First-principles data

crystal  symmetry  system  method  remark  result  experiment
Ag₂SbSe₃(102) surface  #62  -  r²SCAN+rVV10  -  surface energy per unit area 0.51 J/m^2  -
η-TiNi3  P63/mmc  (10-11) surface, ending in TiNi over TiNi3  r²SCAN  -  work function φ 4.57 eV  -
KN₃NpO₁₁  #15  -  r²SCAN+U  -  energy above the hull (EAH) 0.0 meV per atom; ρ 3.59 g cm⁻³  -
AgCuSiTe₄Zn  #82  temperature: 300  derived from AMSET without the carriers' screening of phonons (r²SCAN's bands fitted to HSE06's, with spin-orbit coupling), and from the phonons' Boltzmann equation (r²SCAN+rVV10)  -  p-type zT_max at 600 K with κ_lat extrapolated from 300 K 0.59  -
ordered Ge₁.₅Si₃.₅C  #8  boron-on-carbon substitution (next to 2 Ge and 2 Si), 1 of 6 replaced  r²SCAN  -  cell length a 12.15 Å; unit-cell parameter b 3.582 Å; unit-cell parameter c 10.45 Å; average nearest-neighbor distance at the 4-coordinate dopant site 2.058 Å; ΔV_atom/V_atom 0.496 %  -
Ba₂MgN₆Re₂  #166  -  r²SCAN  -  electron effective mass m_n* (density of states) 2.1 m_0; conduction band effective density of states N_c at 300 K 7.4e+19 cm^-3; energy difference between the first and second conduction bands 0.81 eV; hole effective mass 1.4 m_0; density of states effective mass of holes 1.7 m_0; VB effective density of states at 300 K 5.5e+19 cm^-3  -
As₄B₄HgS  #82  -  HSE06 with spin-orbit coupling  -  theoretical E_g 1.74 eV  -
FeRu₂Ta₃  #65  -  r²SCAN  -  stiffness matrix element C11 370 GPa; stiffness matrix element C12 190 GPa; stiffness matrix element C13 193 GPa; stiffness matrix element C22 364 GPa; stiffness matrix element C23 186 GPa; stiffness matrix element C33 373 GPa  -
BiBr₂Sr₂  #139  -  r²SCAN  -  lowest ω_opt(Γ) (< 0 if imaginary) 21.51 cm^-1  -
Bi₄CoPd₃Sc₄  #215  -  r²SCAN+rVV10  the magnetic order is undecided  largest local moment 0.75 μ_B; magnetic polarization J 0.02 T; absolute value of the spin polarization at E_F 65 %; energy of the lowest non-ferromagnetic order relative to the ferromagnetic state 4 meV per magnetic atom  -
AgAlZr₂  #65  -  r²SCAN  -  cell volume per atom 19.4 Å3/atom  -
3R-NbS₂  -  -1% equibiaxial strain in (0001)  HSE06+D3(BJ)  without LO-TO splitting  highest-frequency Γ mode without LO–TO splitting 413 cm^-1  unstrained NbS2 (3-layer polytype, R3m): highest zone-centre phonon = 450 cm⁻¹ (Raman spectroscopy)
SiO₂(101) [I-42d]/SrAu₂O₄(110) interface  -  -  r²SCAN+rVV10  -  minimum distance across the interface d_min 1.63 Å  -
ZrTaGa  P4/nmm  -  r²SCAN  -  volume-specific absorption cross-section σ_abs/V of a small sphere in H₂O (400–700 nm) 15 μm²/μm³; volume-specific absorption cross-section σ_abs/V of a small sphere in H₂O (700–1350 nm) 5.5 μm²/μm³  -
BiNa₂PmS₄  #10  -  HSE06  4f levels left out  theoretical lowest direct bandgap 2.86 eV  -
YCuS₂(100)/Li₃TaO₄(001) interface  -  -  r²SCAN+rVV10  -  interfacial work of separation 0.81 J/m^2; minimum distance across the interface d_min 2.20 Å; interfacial dipole energy 1.82 eV  -
CN₃VW₃  #25  -  HSE06  -  theoretical E_g 0.00 eV  -
ZrTiMo  Imma  -  r²SCAN  -  ΔH_f -0.07 eV/atom  -
LuO₄V  #125  -  HSE06  -  theoretical E_g 3.66 eV  LuO4V (I41/amd): band gap = 3.8 eV (single crystal)
1L TiS₃/TiC(100)  -  -  r²SCAN+rVV10 with HSE06 band edges  this method failed a lab check: a barrier's change between two contacts, against spectra  Schottky barrier to the conduction band 0.232 eV; Schottky barrier to the valence band 0.883 eV  -
BiMgO₃  #14  electrons  r²SCAN+SOC  -  (PF/τ)_max (300 K) 14 ×10¹⁰ W/(m K² s); (PF/τ)_max (600 K) 36 ×10¹⁰ W/(m K² s); (PF/τ)_max (900 K) 52 ×10¹⁰ W/(m K² s)  -
LiZn(110)/Mg₂GeO₄(110) interface  -  -  r²SCAN+rVV10  -  minimum distance across the interface d_min 1.90 Å; interfacial dipole energy -0.29 eV  -
monoclinic Cu₆Sn₅  -  -  r²SCAN+D4  -  elastic tensor component C33 154 GPa; elastic tensor component C44 39.1 GPa; elastic tensor component C66 43.8 GPa  -
AlSiTe  #166  T = 300 K  r²SCAN+rVV10  -  percentage ratio of third-order to harmonic forces under classical thermal sampling 16; percent 4-phonon contribution to τ⁻¹ of heat-carrying phonons 8; percentage of lattice thermal conductivity from wave-like tunnelling 0.00  -